r2SCAN gives orthorhombic AuFe2Sc6 [No. 71] a net spin moment of 0.00 μB per atom.

r2SCAN gives hexagonal MnHf2O3 [No. 190] a net spin moment of 0.52 μB per atom.

r2SCAN gives tetragonal CoYC [No. 131] a net spin moment of 0.00 μB per atom.

r2SCAN gives Cu24CoSn4W3S32 [I-42m] a net spin moment of 0.00 μB per atom.

HSEsol gives the (0 1 0) orthorhombic Ni5Mn surface [No. 65] (10.5 Å thick film) a net spin moment of 1.27 μB per atom.

r2SCAN gives Tl2BaTe2 [R-3m] a net spin moment of 0.00 μB per atom.

r2SCAN gives monoclinic Al2Mg2O5 [No. 10] a net spin moment of 0.00 μB per atom.

r2SCAN+U predicts that cubic MoTaSn2O6 [No. 225] has a net spin moment of 0.00 μB per atom.

r2SCAN predicts that L12 Pt3Co has a net spin moment of 0.77 μB per atom. Experiment gives it a saturation moment per atom of 0.7 μB.

PBEsol gives tetragonal GaIrGe [No. 99] a net spin moment of 0.00 μB per atom.

r2SCAN predicts that hexagonal Ga2FeZr6 [No. 189] has a net spin moment of 0.00 μB per atom.

r2SCAN gives monoclinic Zn2Eu2P3 [No. 12] a net spin moment of 2.00 μB per atom.

r2SCAN+U gives tetragonal MnNi5Li2O8 [No. 91] a net spin moment of 0.00 μB per atom.

r2SCAN predicts that orthorhombic Zn2AuBa4 [No. 63] has a net spin moment of 0.03 μB per atom.

r2SCAN predicts that monoclinic OsMnLiO6 [No. 5] has a net spin moment of 0.00 μB per atom.

r2SCAN+rVV10 predicts that monoclinic Mn2TiS6 [No. 12] (2 GPa) has a net spin moment of 0.67 μB per atom.

r2SCAN+rVV10 predicts that Cs2NbTe3 [Cmcm] has a net spin moment of 0.17 μB per atom.

TPSS gives orthorhombic WIr3O8 [No. 71] a net spin moment of 0.02 μB per atom.

HSE06 predicts that orthorhombic PtCaO3 [No. 63] has a net spin moment of 0.00 μB per atom.

HSE06 predicts that monoclinic VZn2Se2S2 [No. 5] (superlattice with 1/1 periodicity) has a net spin moment of 0.14 μB per atom.

r2SCAN gives Sr2CaWO6 [Pmmn] a net spin moment of 0.00 μB per atom.

r2SCAN+U gives LiCaCrF6 [P312] a net spin moment of 0.33 μB per atom.

r2SCAN gives YbCuAs2 [P4/nmm] a net spin moment of 0.00 μB per atom.

HSE06 gives tetragonal copper manganese tin sulfide [No. 82] (remark: not the ground state) a net spin moment of 0.62 μB per atom. In experiments on Cu2MnSnS4 (I-42m), the saturation moment per atom is 0.5875 μB (in a saturating field, 1.4 K, vibrating-sample magnetometry).

WC gives tetragonal Cr6N2AsP [No. 121] a net spin moment of 0.00 μB per atom.

r2SCAN+U gives tetragonal V2TlRb2F7 [No. 139] a net spin moment of 0.00 μB per atom.

r2SCAN predicts that CrTiVTe4 [Cm] has a net spin moment of 1.00 μB per atom.

r2SCAN gives tetragonal SnAu2Sr5 [No. 140] a net spin moment of 0.03 μB per atom.

r2SCAN predicts that tetragonal Al3PtCo2 [No. 123] has a net spin moment of 0.00 μB per atom.

r2SCAN+rVV10 predicts that triclinic AlLa2Se5 [No. 1] has a net spin moment of 0.00 μB per atom.

r2SCAN+rVV10 predicts that skutterudite Os4EuSb12 has a net spin moment of 0.34 μB per atom. Experiment gives Os4EuSb12 (Im-3) a saturation moment per atom of 0.353 μB (filled skutterudite, single crystal, printed per Eu).

r2SCAN+D4 predicts that MnPSe3 [R-3] (remark: in its own antiferromagnetic order) has a net spin moment of 0.00 μB per atom.